Calculated properties

Ba2Hg(BO3)2 (space group C2/m); r2SCAN0; net magnetization 0.00 Bohr magnetons per atom
Cu2PdGeO4 (space group C2/m); r2SCAN meta-GGA; net magnetization 0.00 Bohr magnetons per atom
Sr8ZnSn2 (space group C2/m); r2SCAN meta-GGA; net magnetization 0.17 Bohr magnetons per atom
lanthanum vanadate (LaVO4) (space group P21/c); HSE06 hybrid DFT; net magnetization 0.00 Bohr magnetons per atom
full-Heusler Co2FeGa; r2SCAN meta-GGA; net magnetization 1.29 Bohr magnetons per atom; vs experimental value: saturation moment per atom = 1.292 μB
Ti14V8SiCH3Se42 (space group R3); r2SCAN+rVV10 (remark: the magnetic order is undecided); net magnetization 0.12 Bohr magnetons per atom
ZrTi2Al (space group Cmcm); r2SCAN meta-GGA; net magnetization 0.00 Bohr magnetons per atom
TaNi7 (space group Fm-3m), in the unit cell of CrNi7; r2SCAN meta-GGA; net magnetization 0.27 Bohr magnetons per atom